Calculated properties

rock-salt TiC; DFT-LDA (remark: without LO-TO splitting); highest Γ-point phonon frequency: 554 1/cm
rhombohedral InAgSTe in R3m, #160; hybrid DFT (HSE06) (remark: without LO-TO splitting); highest Γ-point phonon frequency: 212 1/cm
trigonal Sn2HfS4Se2 in P-3m1, #164; rev-vdW-DF2 (remark: without LO-TO splitting); highest Γ-point phonon frequency: 322 1/cm
Ti2Nb2CN in P3m1; PET-OMAD-S (machine-learned potential) (remark: without LO-TO splitting); highest Γ-point phonon frequency: 640 1/cm
orthorhombic VBaF5 in P2_12_12_1, #19; r2SCAN+U (remark: without LO-TO splitting); highest Γ-point phonon frequency: 623 1/cm
InNbB2O6 in Pmn21; DFT (r2SCAN) (remark: has imaginary modes; without LO-TO splitting); highest Γ-point phonon frequency: 1509 1/cm
rhombohedral Lu4Ba3O9 in R32, #155; DFT (r2SCAN) (remark: without LO-TO splitting); highest Γ-point phonon frequency: 690 1/cm
orthorhombic Al2ScN3 in Imm2, #44; DFT (PBEsol) (remark: without LO-TO splitting); highest Γ-point phonon frequency: 677 1/cm
scheelite-type WCaO4, shear strain of +2.25% between the [110] and [001] directions; hybrid DFT (HSE06) (remark: without LO-TO splitting); highest Γ-point phonon frequency: 949 1/cm [experiment: unstrained WCaO4 (I41/a): highest zone-centre phonon 910 cm⁻¹ (spontaneous Raman)]
orthorhombic W2NbHfC4 in Cmmm, #65; PET-MAD-S 1.6 (machine-learned potential) (remark: without LO-TO splitting); highest Γ-point phonon frequency: 734 1/cm
SrZnHf2N4 in Cmcm; DFT (r2SCAN) (remark: without LO-TO splitting); highest Γ-point phonon frequency: 770 1/cm
CaY2ZrN4 in P2/m; DFT (r2SCAN) (remark: has imaginary modes; without LO-TO splitting); highest Γ-point phonon frequency: 601 1/cm
trigonal Mo2ZrSe8 in P-3m1, #164; PET-OMAD-S+D3(BJ) (machine-learned potential) (remark: doubtful: it relaxed to a cell whose proportions differ from the given one's by over 8%; without LO-TO splitting); highest Γ-point phonon frequency: 366 1/cm
rhombohedral AgCsCl2 in R-3m, #166; DFT (r2SCAN) (remark: without LO-TO splitting); highest Γ-point phonon frequency: 323 1/cm
AlTa3C2 MAX phase, +1.5% uniaxial deformation along [0001]; DFT (r2SCAN) (remark: without LO-TO splitting); highest Γ-point phonon frequency: 690 1/cm
orthorhombic Ni2Mo in Cmcm, #63; DFT (r2SCAN) (remark: without LO-TO splitting); highest Γ-point phonon frequency: 290 1/cm
orthorhombic CaVO3 in Pnma; PBEsol+U (remark: without LO-TO splitting); highest Γ-point phonon frequency: 762 1/cm
MnOsSi4 in P4/mmm; optB86b-vdW (remark: without LO-TO splitting); highest Γ-point phonon frequency: 551 1/cm
C3Si7 in Cm; PET-OMat-S (machine-learned potential) (remark: without LO-TO splitting); highest Γ-point phonon frequency: 744 1/cm
LaLuTa2O8 in C2; r2SCAN+D3(BJ) (remark: without LO-TO splitting); highest Γ-point phonon frequency: 819 1/cm
orthorhombic Ga2InAgBa in Imm2, #44; DFT (PBEsol) (remark: without LO-TO splitting); highest Γ-point phonon frequency: 175 1/cm
In2GaAl2Sb5 in Imm2; DFT (PBEsol) (remark: without LO-TO splitting); highest Γ-point phonon frequency: 306 1/cm
NbMoSSe3 in P3m1; r2SCAN+D3(BJ) (remark: without LO-TO splitting); highest Γ-point phonon frequency: 421 1/cm
monoclinic AuRb4HCl2 in P2/m, #10; r2SCAN+D3(BJ)-ATM (remark: without LO-TO splitting); highest Γ-point phonon frequency: 450 1/cm